Calculated properties

When monoclinic AsCl$_{6}$KTl$_{2}$ [C2/m] is calculated with HSE06, the calculated least direct gap is 3.59 eV. We ran HSE06 on monoclinic La$_{2}$LiNbO$_{6}$ [P2$_{1}$/c] and found that its calculated least direct gap is 5.17 eV. When orthorhombic B$_{2}$CsO$_{6}$Ta [Pmn2$_{1}$] is calculated with HSE06, the calculated least direct gap is 5.37 eV and the density is 4.89 g/cm³. We ran HSE06 on tetragonal CsFeO$_{2}$ [I$\bar{4}$2d] and found that its calculated least direct gap is 4.88 eV and its density is 4.94 g/cm³. We ran HSE06 on orthorhombic Ba$_{2}$GeMg$_{2}$N$_{4}$ [Ibam] and found that its calculated least direct gap is 2.90 eV. We ran HSE06 on tetragonal KO$_{2}$V [I$\bar{4}$2d] and found that its calculated least direct gap is 1.92 eV. We ran HSE06 on 3R-AgAlO$_{2}$ and found that its calculated least direct gap is 4.16 eV, its density is 6.28 g/cm³ and its energy above competing phases is -32 meV/atom. We ran HSE06 on KBa2NPo [Cmcm] and found that its calculated least direct gap is 1.59 eV. We ran HSE06 on rhombohedral BrO$_{3}$Tl [R3m] and found that its calculated least direct gap is 5.13 eV. When hexagonal perovskite Ba$_{5}$Nb$_{4}$O$_{15}$ is calculated with HSE06, the calculated least direct gap is 4.18 eV. When Ba5Nb4O15 (P-3m1) is measured, the smallest direct gap is 3.9 eV (powder, diffuse reflectance). We ran r2SCAN on monoclinic Cu$_{2}$O$_{4}$Se [C2/m] and found that its calculated least direct gap is 0.98 eV. In the lab, Cu2O4Se (cubic chiral, P213) shows a band gap of 2.5 eV (single crystal, 15 K, spectroscopic ellipsometry). When tetragonal Ga$_{2}$S$_{2}$Te [I4$_{1}$md] is calculated with HSE06, the calculated least direct gap is 3.14 eV. When pyrite-type MnTe$_{2}$ is calculated with HSE06, the calculated least direct gap is 0.67 eV. When hexagonal BrF$_{3}$Li$_{4}$ [P$\bar{6}$2c] is calculated with HSE06, the calculated least direct gap is 6.66 eV. When Cs2BiSb [P212121] is calculated with r²SCAN+rVV10, the calculated least direct gap is 0.70 eV. When orthorhombic FIn$_{2}$N$_{3}$Zn$_{2}$ [Pmc2$_{1}$] is calculated with HSE06, the calculated least direct gap is 1.22 eV. We ran HSE06 on tetragonal O$_{4}$RhTa [P$\bar{4}$2$_{1}$m] and found that its calculated least direct gap is 3.07 eV. When CsCl-type SrTe is calculated with HSE06, the calculated least direct gap is 1.06 eV. Measurements on SrTe (Fm-3m) find a smallest direct gap of 3.6 eV (optical spectroscopy). We ran PBE on triclinic F$_{10}$Fe$_{3}$ [P$\bar{1}$] and found that its calculated least direct gap is 0.96 eV. When UNCl3 [Cmcm] is calculated with HSE06, the calculated least direct gap is 2.79 eV. We ran HSE06 on tetragonal Br$_{4}$La$_{3}$LuO$_{4}$ [P4mm] and found that its calculated least direct gap is 5.23 eV. When MoFeGa6 [P41212] is calculated with r2SCAN, the calculated least direct gap is 0.20 eV. When triclinic Li$_{2}$O$_{4}$W [P$\bar{1}$] is calculated with HSE06, the calculated least direct gap is 4.97 eV. We ran r²SCAN+rVV10 on tetragonal Au$_{2}$MgO$_{4}$ [I4$_{1}$/a] and found that its calculated least direct gap is 1.90 eV.